Computed values

r2SCAN meta-GGA run on beta-indium sulfide finished: a-axis CTE at 300 K = 10.4 ×10⁻⁶ K⁻¹, αb (300 K) = 10.4 ×10⁻⁶ K⁻¹, c-axis CTE at 300 K = 7.3 ×10⁻⁶ K⁻¹; vs experiment: linear thermal expansion coefficient = 11.7 10⁻⁶/K (tetragonal beta, ordered-vacancy defect spinel, in the basal plane, 309 to 704 K, temperature-dependent synchrotron powder XRD), linear thermal expansion coefficient = 6.7 10⁻⁶/K (tetragonal beta, ordered-vacancy defect spinel, along c, 309 to 704 K, temperature-dependent synchrotron powder XRD)
r2SCAN meta-GGA run on orthorhombic platinum digermanide (No. 58) finished: a-axis CTE at 300 K = -1.2 ×10⁻⁶ K⁻¹, αb (300 K) = -1.2 ×10⁻⁶ K⁻¹, c-axis CTE at 300 K = 45.0 ×10⁻⁶ K⁻¹
r2SCAN meta-GGA run on monoclinic NaMgBO3 (No. 15) finished: a-axis CTE at 300 K = 15.0 ×10⁻⁶ K⁻¹, αb (300 K) = 4.5 ×10⁻⁶ K⁻¹, c-axis CTE at 300 K = 18.5 ×10⁻⁶ K⁻¹